- CaGeS2 (Pmc2_1): r2SCAN (remark: without LO-TO splitting) top optical phonon 369 cm⁻¹
- WNi4P16 (C2/c): r2SCAN (remark: metallic, and in good metals electrons carry most of the heat) bulk over shear modulus 1.54, longitudinal sound speed 7.22 km/s, transverse sound speed 4.26 km/s, mean sound speed 4.72 km/s, Debye temperature 576 K, minimum lattice thermal conductivity 1.5 W/(m K)
- C4H10N2O10Zn (C2/c): r2SCAN+rVV10 shifted to the HSE06 gap refractive index at long wavelengths 1.61, electronic permittivity 2.58, refractive index at 589 nm 1.62, birefringence at long wavelengths 0.108, birefringence at 589 nm 0.114, Abbe number 54
- CsCl-type ScPt: LDA volume 16.8 Å³ per atom [expt.: volume = 17.45 Å³/atom (diffraction)]
- Sc3Ir2In4 (P-6): r2SCAN shear modulus 49.3 GPa, Young's modulus 127 GPa, Poisson ratio 0.29, density 9.00 g/cm³, hydrostatic bulk modulus 95.0 GPa, universal anisotropy index 0.65
- TiFeRhAl(1 1 1) (F-43m), terminated by Fe over Al, from the bulk band edges: HSE06 surface electron affinity 2.88 eV
- 1T-vanadium(IV) telluride (P-3m1), +1.5% biaxial strain in the (0001) plane: rev-vdW-DF2 net moment 0.32 μB per atom
- omega-titanium, +2.4% uniaxial strain along [1-100]: spline MEAM (force field) lowest optical phonon at the zone centre (negative if imaginary) 129.3 cm⁻¹
- HfVSe3Te (P3m1): rVV10 density 6.591 g/cm³, mean distance to the nearest neighbour 2.653 Å, lattice constant a 3.708 Å, lattice constant c 12.57 Å, mean distance from the V site to its 6 nearest neighbours 2.660 Å
- MnFeSc2O6 (Ibca): r2SCAN+U energy of formation -2.86 eV per atom
- BeSnAsP (Cc): r2SCAN calculated least direct gap 1.21 eV
- Cu2ZnSiSTe3 (Cm): LAK mean electron mass 0.27 electron masses
- monoclinic InSe (C2/m), interstitial H: HSE06 transition level above valence band (+1/-1) 1.10 eV, transition level below conduction band (+1/-1) 0.47 eV
- RbKPb2Bi2 (Imm2): r2SCAN+rVV10 calculated band gap with spin-orbit coupling 0.00 eV
- wurtsalt ZnZrN2 (P3m1): r2SCAN calculated band gap 2.48 eV
- amorphous zirconium aluminum strontium lanthanum oxynitride (Al/(Zr+Al+Sr+La) = 0.17, Sr/(Zr+Al+Sr+La) = 0.14, La/(Zr+Al+Sr+La) = 0.05, N/(N+O) = 0.38): r2SCAN+rVV10 (remark: a learned potential made the glass; this method failed its lab check; its conductivities tend to be low) Allen-Feldman thermal conductivity (100 K) 0.419 W/(m K), Allen-Feldman thermal conductivity (150 K) 0.580 W/(m K), Allen-Feldman thermal conductivity (200 K) 0.696 W/(m K), Allen-Feldman thermal conductivity (250 K) 0.778 W/(m K), Allen-Feldman thermal conductivity (400 K) 0.912 W/(m K), Allen-Feldman thermal conductivity (500 K) 0.953 W/(m K)